La₇Lu (Fm3̄m) by linear response in PBEsol => electron-phonon coupling strength 1.29
Hf₃Al₂ (P4₂/mnm) by r2SCAN meta-GGA => formation energy from the elements -0.38 eV/atom
Na2TeO3 (Pma2), +1.5% uniaxial strain along [100] by DFT (PBE) (remark: doubtful: it includes the strain energy of another functional's geometry) => E_strain -0.419 meV/atom
KSrI3 (Cmcm) by r2SCAN+rVV10 => magnetic moment per atom 0.00 μ_B/atom
double perovskite Sr₂ZnTeO₆ (I4/m) by r2SCAN, averaged at 300 K => direction-averaged hole mass 2.19 m_0
Cr₂SiO₄ (Fddd), double counting: following, kelvin: 600 by PBEsol+DMFT at 600 K => percentage of magnetic-ion-derived states at the poorer edge of the DMFT gap E_g, reported as 0 if E_g is zero or set by a wide band 81 %, average long-lived magnetic moment of the Cr atoms from DMFT 3.9 Bohr magnetons
LuBS₃ (R3̄c) by DFT (PBEsol) => theoretical energy band gap 2.07 eV
Sm₂Ni₃Ge (R3̄m) by DFT (PBE) => formation energy from the elements -0.46 eV/atom
CsVI₃ (Pm3̄m) by r2SCAN+rVV10 => electron band mass 1.29 m_0
Sr2CoRuO6 (C2/m), double counting: following, kelvin: 600 by PBEsol+DMFT at 600 K, paramagnetic => DMFT band gap in the paramagnetic phase 0.6 eV, maximum persistent local magnetic moment along one axis in the paramagnetic state (DMFT) 3.6 Bohr magnetons, max. local √⟨m_z²⟩ (DMFT) 3.69 Bohr magnetons
MgGeN₂ (R3̄m) by DFT (PBE) => theoretical energy band gap 2.49 eV; vs experiment: MgGeN2 (Pna21): band gap 4.28 eV (film, optical transmittance)
RbAu₂TaSe₄ (P2) by r2SCAN meta-GGA => average volume per atom 31.9 Å³/atom
Ca in a 400 nm thick Ga₁₈In₁₈N₃₆ layer doped to 3 × 10¹⁶ cm⁻³ by VASP (PBE+U) => energy of the defect level above the VB edge 0.5029 eV, V_OC 1.30 V, log10 of the dark current density -20.1 A/cm²
SnSi₅ (P3̄m1), in the unit cell of GeSi₅ by DFT (PBEsol) => lowest optical phonon frequency at Γ (imaginary shown as negative) 35.68 1/cm
Be₂U₂TiN₅ (C2/m) by r2SCAN meta-GGA => density 9.76 g cm⁻³, energy above the convex hull of competing phases 66 meV/atom, atomisation energy per atom 6.20 eV/atom, density of states at the Fermi energy 0.29 per eV per atom
CaCuN (P4/mmm) by r2SCAN meta-GGA => density 4.26 g cm⁻³, energy above the convex hull of competing phases 89 meV/atom, atomisation energy per atom 4.16 eV/atom, density of states at the Fermi energy 0.15 per eV per atom
HfZrTiS₆ (R3), free-standing 2D crystal, 1 layer thick by PBE+D3(BJ) => cleavage energy E_cl 0.43 J m⁻²
half-Heusler HfIrSb, temperature: 300, carriers: electrons, doping: 19 by r2SCAN's bands with HSE06's correction to the gap (with spin-orbit coupling) => theoretical SOC-corrected band gap 1.52 eV
K2SiO3 (Cmc21) by DFT (PBE) (remark: doubtful) => hole effective mass (harmonic mean over directions) 8.961 m_0
B2 ScRu (Pm3̄m) by DFT (PBEsol) => electronic density of states near the Fermi level (within about 0.2 eV) 0.909 states/eV per atom, average Fermi velocity 5.298 10⁵ m/s, polycrystalline shear modulus in the Voigt-Reuss-Hill approximation 56.98 GPa, polycrystalline Young's modulus (Hill) 152.5 GPa, C11 255.8 GPa, C12 107.3 GPa; vs experiment: Young's modulus 155 GPa (B2)
FeO (I4/mmm) by G₀W₀@HSE06 => smallest direct QP gap between same-spin bands from one-shot GW on HSE06 2.83 eV, CBM exchange splitting (G0W0, HSE06 starting point) 0.00 eV, HSE06+G0W0 band gap 2.43 eV, exchange splitting of the valence band maximum from G0W0 on top of HSE06 0.00 eV
Cd(OH)₂ (Pna2₁) by HSE06 hybrid DFT => theoretical lowest direct bandgap 3.39 eV
GeH₄ (I4/mmm) by r2SCAN+D4 => magnetic moment per atom 0.00 μ_B/atom
thortveitite-type In₂Si₂O₇ by HSE06 hybrid DFT => theoretical energy band gap 4.75 eV